Calculated properties

According to MEAM (force field), body-centered cubic molybdenum (under 7.5 GPa pressure) has an atomic volume of 15 Å³ per atom. In experiments on Mo (Im-3m) at ambient pressure, the volume is 15.58 Å³/atom (diffraction).

At the r²SCAN level, Ti<sub>2</sub>TlC in P6<sub>3</sub>/mmc, #194 shows a ρ(300 K) of 12 uOhm cm.

According to PBEsol, Ca<sub>2</sub>BN<sub>2</sub>Cl in Pnma, #62 has a formation enthalpy of -1.6 eV/atom.

At the HSE06 level, Li2PbZnO4 in P2/m shows a computed minimum direct band gap of 2.64 eV.

According to PBEsol0, CsI in Fm-3m has a computed bandgap of 5.6 eV. Experiment gives CsI (CsCl type, Pm-3m) a band gap of 6.1 eV.

According to r²SCAN, BaGaF5 in P212121 has a calculated density of 5.15 g cm⁻³, an energy relative to competing phases of -77 meV per atom and an E<sub>coh</sub> of 4.85 eV/atom.

At the HSE06 level, BaH2 in Pnma shows a computed minimum direct band gap of 4.42 eV.

According to GW (G0W0 from PBE), HgZn<sub>2</sub>S<sub>3</sub> in P3m1, #156 has a computed bandgap of 1.4 eV.

At the PBE level, Ge<sub>4</sub>Si in C2/m, #12 (+0.8% isotropic strain within the (100) plane) shows an elastic strain energy of 1.500 meV per atom and a mean in-plane stress (negative in compression) of 1.199 GPa.

According to r²SCAN, Ni<sub>2</sub>GeSi in P2<sub>1</sub>/m, #11 has a total magnetic moment per atom of 0.0 μB/atom.

According to PBE+D3, In2SeS in R3m has a computed smallest direct gap of 0.472 eV.

At the PBEsol level, cubic perovskite CsCdF3 in Pm-3m (+2% biaxial strain in the (001) plane) shows a softest optical mode frequency at q = 0 (negative if unstable) of 70.45 1/cm.

At the r²SCAN level, Ba2Mg(BO3)2 in R-3m shows a calculated density of 5.05 g cm⁻³, an energy relative to competing phases of -32 meV per atom and an E<sub>coh</sub> of 6.22 eV/atom.

According to r²SCAN, PdAuSb<sub>2</sub> in P-3m1, #164 has a total magnetic moment per atom of 0.0 μB/atom.

At the PET-OMat-S+D3(BJ) (machine-learned potential) level, an atomically thin sheet of Bi<sub>4</sub>Se<sub>5</sub>Te in C2/m, #12 (number of layers: 1) shows a cleavage energy of 0.3 J/m^2.

According to LDA, GaAlSb<sub>2</sub> in P-4m2, #115 (remark: doubtful) has a conduction-band effective mass of 0.11 m₀.

According to r²SCAN+rVV10, Na<sub>2</sub>BeSiTe<sub>4</sub> in I-42m, #121 has a formation enthalpy of -0.6 eV/atom.

At the r²SCAN level, lead bismuth oxybromide in I4mm, #107 shows a formation enthalpy of -1.3 eV/atom.

According to GW (G0W0 from r²SCAN), Na<sub>2</sub>Th<sub>2</sub>P<sub>3</sub>F in R3m, #160 has a computed bandgap of 1.7 eV.

According to r²SCAN, GaAs, doped with 10^19.25 cm⁻³ Be, grown at 900 °C with anion share 0.54 has a common logarithm of the number of holes per cubic centimeter of 19.25, a decimal logarithm of the compensation charge density in cm⁻³ of 13.66, a log₁₀ solid solubility (cm⁻³) of 20.74 and a supersaturation Δμ of -0.819 eV.

At the PET-MAD-S 1.6 (machine-learned potential) level, Ga<sub>3</sub>Sb<sub>2</sub>As in Imm2, #44 shows an atomic volume of 27 Å³ per atom.

At the r²SCAN level, 2H-SiGe (+2.4% isotropic strain within the (0001) plane) shows an elastic strain energy of 15.42 meV per atom and a mean in-plane stress (negative in compression) of 4.752 GPa.

According to r²SCAN+rVV10, BaGa2SiS6 in P1 has a maximum electromechanical coupling coefficient k_t² of 2.5 %, a largest d<sub>33</sub> over all crystal orientations of 12.9 pC/N, a highest longitudinal piezoelectric stress constant of 0.49 C m⁻², a highest longitudinal piezoelectric g constant of 124.5 mV m/N, a hydrostatic piezoelectric charge coefficient of 5.0 pC/N and a maximum shear-mode piezoelectric charge coefficient of 22.4 pC/N.

At the PET-OMAD-S (machine-learned potential) level, zircon-type LuPO4 in I41/amd (at 3 GPa) shows a softest optical mode frequency at q = 0 (negative if unstable) of 67.37 1/cm.

At the r²SCAN level, anatase titania in I4<sub>1</sub>/amd, #141 shows a calculated density of 3.88 g cm⁻³, an energy relative to competing phases of -151 meV per atom and an E<sub>coh</sub> of 6.78 eV/atom. Experiment gives it a density of 3.894 g/cm³ (anatase, 298 K, X-ray density from lattice parameters) and a cohesive energy of 6.5625 eV per atom (anatase, 0 K).

At the r²SCAN level, NiCuAl2Si2 in I-42d shows a formation enthalpy of -0.3 eV/atom.

At the r²SCAN+rVV10 level, Mn<sub>4</sub>Se<sub>3</sub>S in P-43m, #215 shows a formation enthalpy of -1.0 eV/atom.

According to PBE with independent particles and HSE06's gap, BSeF in Amm2 (gap: HSE06, wavelength: 589, thickness: 500) has a high-frequency dielectric constant ε<sub>∞</sub> in the independent-particle approximation of 3.09.

According to HSE06, RbNiO<sub>2</sub> in Pmmn, #59 has a computed minimum direct band gap of 2.40 eV.

According to PBEsol, zinc-blende LiI in F-43m has a computed smallest direct gap of 4.320 eV. Experiment gives LiI (rock salt, Fm-3m) a band gap of 6.1 eV (mostly low-temperature values).

At the PBE level, the AlB2-type yttrium disilicide(20-21) surface shows a surface energy γ of 0.7 J/m^2.

According to r²SCAN, L12 LaTl3 in Pm-3m has a calculated density of 10.86 g cm⁻³, an energy relative to competing phases of -65 meV per atom, an E<sub>coh</sub> of 2.97 eV/atom and a density of states at the Fermi energy of 0.54 per eV per atom.